DFT results

r²SCAN run on GdMgBC2 (C2/m) finished: mass per unit volume = 5.12 g/cm^3, crystal binding energy relative to isolated atoms = 5.76 eV atom⁻¹
r²SCAN+rVV10 run on tetragonal CuNaTe (P4/nmm) finished: mass per unit volume = 5.37 g/cm^3, energy relative to competing phases = 30 meV per atom, crystal binding energy relative to isolated atoms = 3.16 eV atom⁻¹
r²SCAN, of the electrons alone, at long wavelengths run on Ba2ThTiO6 (R-3) finished: n = 2.176, double refraction = 0.013
r²SCAN run on CsCl-type MgPd (Pm-3m) finished: unit-cell parameter a = 3.157 angstrom, mass per unit volume = 6.899 g/cm^3, mean NN distance = 2.734 angstrom, shortest Pd nearest-neighbour distance = 2.734 angstrom, maximum first-shell Pd–neighbour separation r_max = 2.734 angstrom; vs expt.: a = 3.16 Å (diffraction)
r²SCAN run on cubic AlLiPtZr (F4̄3m) finished: magnetic moment = 0.00 Bohr magnetons per atom
r²SCAN+rVV10 run on trigonal I₆NaSc₂ (P312) finished: highest magnetic moment on any atom = 0.30 Bohr magnetons, μ_0M_s = 0.00 T, ferromagnetic stabilization energy relative to the lowest competing magnetic order = -26.2 meV per magnetic atom
PBEsol, at 300 K with vibrations run on trigonal P₂Rh₂Zr (P3̄m1) finished: mean atomic volume at T = 300 K from the PBEsol functional with lattice vibrations = 15.57 Å³ per atom
r²SCAN run on tetragonal HgNa₂O₂ (I4/mmm) finished: volume = 15.3 Å³ per atom; vs expt.: volume 15.49 Å³/atom (diffraction)